{"compound": "ReF4", "space_group": "#43", "method": "r2SCAN meta-GGA", "crystallographic density D_x [g cm⁻³]": 6.45, "cohesive energy (E_coh) [eV/atom]": 4.42, "measured": "ReF4 (phase not stated): density = 7.49 g/cm³"}
{"compound": "Zn2VO3(IO4)", "space_group": "#7", "method": "r2SCAN meta-GGA", "crystallographic density D_x [g cm⁻³]": 4.90, "E_compound − E_competing phases [meV atom⁻¹]": -7, "cohesive energy (E_coh) [eV/atom]": 4.15}
{"compound": "Ta2Si2C3P2", "space_group": "#164", "method": "r2SCAN+rVV10", "crystallographic density D_x [g cm⁻³]": 7.37, "E_compound − E_competing phases [meV atom⁻¹]": 295, "cohesive energy (E_coh) [eV/atom]": 6.60, "density of states at the Fermi energy [per eV per atom]": 0.06}
{"compound": "Mn2O(CN2)", "space_group": "#187", "method": "r2SCAN meta-GGA", "crystallographic density D_x [g cm⁻³]": 4.21, "cohesive energy (E_coh) [eV/atom]": 5.20}
{"compound": "Cu5Ni2O7", "space_group": "#1", "method": "r2SCAN meta-GGA", "crystallographic density D_x [g cm⁻³]": 6.70, "cohesive energy (E_coh) [eV/atom]": 4.31}
{"compound": "rock-salt PbSe", "method": "DFT (PBEsol)", "crystallographic density D_x [g cm⁻³]": 8.364, "mean NN distance [Å]": 3.051, "a-axis length [Å]": 6.103, "average distance from the Pb site to its 6 nearest neighbors [Å]": 3.051, "measured": "density = 8.1 g/cm³ (clausthalite, cubic, single crystal), a = 6.127 Å (rock salt, 300 K, neutron powder diffraction)"}
{"compound": "GaAl2P2Sb", "space_group": "#119", "method": "DFT (PBEsol)", "crystallographic density D_x [g cm⁻³]": 3.692, "mean NN distance [Å]": 2.433, "a-axis length [Å]": 4.021, "length of lattice vector c [Å]": 17.10, "average distance from the Sb site to its 4 nearest neighbors [Å]": 2.603}
{"compound": "alpha-NaNH2", "space_group": "#70", "method": "r2SCAN meta-GGA", "crystallographic density D_x [g cm⁻³]": 1.44, "E_compound − E_competing phases [meV atom⁻¹]": -84, "cohesive energy (E_coh) [eV/atom]": 3.05, "measured": "density = 1.39 g/cm³ (orthorhombic)"}
{"compound": "NiRu2B2", "space_group": "#127", "method": "r2SCAN meta-GGA", "crystallographic density D_x [g cm⁻³]": 9.74, "E_compound − E_competing phases [meV atom⁻¹]": 81, "cohesive energy (E_coh) [eV/atom]": 6.15, "density of states at the Fermi energy [per eV per atom]": 0.61}
{"compound": "ZrRu3C", "space_group": "#221", "method": "r2SCAN meta-GGA", "crystallographic density D_x [g cm⁻³]": 9.99, "E_compound − E_competing phases [meV atom⁻¹]": 30, "cohesive energy (E_coh) [eV/atom]": 6.81, "density of states at the Fermi energy [per eV per atom]": 0.27}
{"compound": "AgPb3O6", "space_group": "C2/m", "method": "r2SCAN meta-GGA", "crystallographic density D_x [g cm⁻³]": 7.04, "E_compound − E_competing phases [meV atom⁻¹]": 149, "cohesive energy (E_coh) [eV/atom]": 3.58, "density of states at the Fermi energy [per eV per atom]": 0.11}
{"compound": "NaBrF2", "space_group": "#166", "method": "r2SCAN+rVV10", "crystallographic density D_x [g cm⁻³]": 3.32, "E_compound − E_competing phases [meV atom⁻¹]": 48, "cohesive energy (E_coh) [eV/atom]": 2.90}